First-principles data

Formula  Symmetry  System  Method  Calculated E_g [eV]  measured
tetragonal BiInO₆Sn  P4₂nm  -  hybrid DFT (HSE06)  1.32  -
tetragonal H₄IN  P4/nmm  -  rVV10  3.36  -
Zn₀.₅₁₁Mg₀.₄₈₉Se  F-43m  random mixed crystal  hybrid DFT (HSE06)  2.97  -
Ag6MnBr12  R-3  -  r2SCAN+U+rVV10  0.00  -
rhombohedral perovskite cesium germanium triiodide  -  at the r2SCAN+rVV10 geometry  QSGW  1.71  band gap = 1.6 eV
tetragonal NbO₄Si  I4₁/amd  -  hybrid DFT (HSE06)  2.26  -
triclinic C₂₇H₂₆O₅S  P1  -  hybrid DFT (HSE06)  4.59  -
orthorhombic Cu₂Se₂TeTi  Imm2  +1.5% equibiaxial strain in (001)  SCAN+rVV10  0.49  -
La3ZrZn4  P4/mmm  -  DFT (r2SCAN)  0.00  -
tetragonal Mg₃ZnZr₁₂  P4/mmm  -  DFT (r2SCAN)  0.00  -
Pb2MgSi2O7  P-421m  on the lattice of Ca2MgSi2O7  DD-r2SCANH  4.73  -
Rb2Au2ZrSe4  C222  -  hybrid DFT (HSE06)  1.77  -
tetragonal AsBa₄BiO  I4mm  -  hybrid DFT (HSE06)  1.12  -
hexagonal copper(I) sulfide  P6₃/mmc  -  HSE06+D3  0.00  band gap = 1.2 eV (hexagonal, p-type)
monoclinic Br₄InKRb₂  P2/m  -  sX-LDA  3.42  -
In3AlGa2P3Sb3  P31m  P31m order with 33% unlike pairs  DFT (r2SCAN)  0.32  -